| Formula | Symmetry | System | Theory | Volume [Å³/atom] | experiment |
|---|---|---|---|---|---|
| NpNiCaO₆ | C2/c | - | r2SCAN+U | 13.2 | - |
| Ga₂Mg₁₀O₁₃ | P1̄ | non-spin-polarized | DFT-r2SCAN | 9.6 | - |
| Zr5Ga2Ge | I4/mcm | - | DFT-r2SCAN | 20.2 | - |
| Mo₄Ti₃ | I4/mmm | (001) plane strained biaxially by +0.8% | HSEsol | 15.6 | - |
| Ga2SnTe | I-42d | - | r2SCAN+rVV10 | 29.6 | - |
| SnSi₃ | R3m | (0001) plane strained biaxially by +0.8% | DFT-PBEsol | 23.6 | - |
| AlCoRuTi | Pmmm | - | DFT (LDA) | 12.5 | - |
| CdI2-type VTe₂ | - | - | BEEF-vdW | 27.3 | VTe2 (C2/m): volume 24.47 Å³/atom (diffraction) |